Calculations on cubic BaF₂ (Fm3̄m) (keeping the PbF₂ lattice) with HSE06@PBE yield a calculated bandgap energy of 9.41 eV. When unstrained BaF2 (Fm-3m) is measured, the band gap is 10.6 eV (probably a direct gap, at 298 K, by two-photon absorption).
With HSE03, we obtain for orthorhombic Cs₂PbO₃ (Cmcm) a calculated bandgap energy of 2.70 eV.
Calculations on cubic MgCNi₃ (Pm3̄m) (-3.6% biaxial strain parallel to (001)) with PW91 yield a calculated bandgap energy of 0.00 eV. In experiments on unstrained MgCNi3 (Pm-3m), the band gap is 0 eV (a metal, no gap).
Calculations on rhombohedral Tl₂PbGeI₆ (R3) with DFT-HSE06 yield a calculated bandgap energy of 2.01 eV.
With HSE06+D3, we obtain for tetragonal GaHF₂ (P4/nmm) a calculated bandgap energy of 5.67 eV.
Calculations on rhombohedral NaBiSe₂ (R3̄m) with DFT-PBEsol yield a calculated bandgap energy of 1.04 eV.
Calculations on trigonal Li₂SrO₂ (P3̄m1) with r2SCAN+rVV10 yield a calculated bandgap energy of 4.76 eV.
With SCAN, we obtain for orthorhombic InAlAsSb (Pmm2) a calculated bandgap energy of 0.20 eV.
Calculations on hexagonal LiBaAs (P6̄m2) (-2.4% biaxial strain parallel to (0001)) with GW (G0W0@PBEsol) yield a calculated bandgap energy of 1.00 eV.
With DD-r2SCANH with spin-orbit coupling, we obtain for ScGa3N4 (Pm-3m) a calculated bandgap energy of 1.39 eV.
Calculations on alpha-BeO with DFT-r2SCAN yield a calculated bandgap energy of 8.34 eV. Measurements on it find a band gap of 10.4 eV.
Calculations on tetragonal CaPt₄Si₄ (I4/m) with DFT-r2SCAN yield a calculated bandgap energy of 0.00 eV.
With DFT-PBEsol, we obtain for dolomite CaMgC₂O₆ (R3̄) (-1% biaxial strain parallel to (0001)) a calculated bandgap energy of 5.01 eV.
Calculations on tetragonal Pb₂MoWO₈ (I4̄) with HSE06@PBE yield a calculated bandgap energy of 4.01 eV.
With DFT-HSE06, we obtain for wurtzite InP (P6₃mc) a calculated bandgap energy of 1.44 eV. As measured, InP (P63mc) has a band gap of 1.42 eV (nanostructure, 300 K, photoluminescence).
With DFT-HSE06, we obtain for Tl2MnF6 (P4/nmm) a calculated bandgap energy of 2.69 eV.
Calculations on KAlTe2 (I-42d) with GW (G0W0@r2SCAN) yield a calculated bandgap energy of 3.59 eV.
Calculations on trigonal CH₃NCl₅ (P3̄) with r2SCAN+D4 yield a calculated bandgap energy of 4.08 eV.
With DFT-HSE06, we obtain for cubic Sr₂HgWO₆ (Fm3̄m) a calculated bandgap energy of 4.05 eV.
With HSE06@PBE, we obtain for Na5LiS3 (Imm2) a calculated bandgap energy of 3.64 eV.
With DFT-HSE06, we obtain for orthorhombic AuTe₂I (Pmma) a calculated bandgap energy of 0.00 eV.
Calculations on cubic RbSnI₃ with r2SCAN+rVV10 yield a calculated bandgap energy of 0.24 eV.
With DFT-r2SCAN, we obtain for rhombohedral Be₂AlCN (R3m) a calculated bandgap energy of 2.06 eV.
With DD-RSH-CAM with spin-orbit coupling, we obtain for monoclinic TlInCl₂ (P2₁/m) a calculated bandgap energy of 2.38 eV.
Calculations on Sn3GeTe4 (R3m) (+1.2% biaxial strain in the (10-10) plane) with DFT-PBEsol (remark: doubtful: the gap is so narrow that the bands may be crossed or inverted) yield a calculated bandgap energy of 0.02 eV.
Calculations on orthorhombic NaBF₄ with DFT-HSE06 yield a calculated bandgap energy of 10.54 eV.
Calculations on rock-salt CaSe (Fm-3m) (+2% biaxial strain in the (001) plane) with HSE06@PBE yield a calculated bandgap energy of 3.15 eV. As measured, unstrained CaSe (NaCl structure, Fm-3m) has a band gap of 3.85 eV (2 K, indirect, X-Gamma).
Calculations on tetragonal ZnGeN₂ (I4̄2d) with HSEsol yield a calculated bandgap energy of 3.13 eV. As measured, ZnGeN2 (Pna21) has a band gap of 3.42 eV (powder).
Calculations on cubic Rb₃LiI₄ (Pm3̄m) with DFT-PBEsol yield a calculated bandgap energy of 3.22 eV.
With DFT-r2SCAN, we obtain for CaSnN2 (R-3m) a calculated bandgap energy of 2.16 eV. In experiments on it, the band gap is 2.3 eV (UV-vis diffuse reflectance).
Calculations on half-Heusler ScPtSb with r2SCAN0 yield a calculated bandgap energy of 1.70 eV.
With DFT-PBE, we obtain for monoclinic La₄S₅O (Cm) ((001) biaxial strain, ε∥ = -3.6%, ε⊥ = 0) a calculated bandgap energy of 2.08 eV.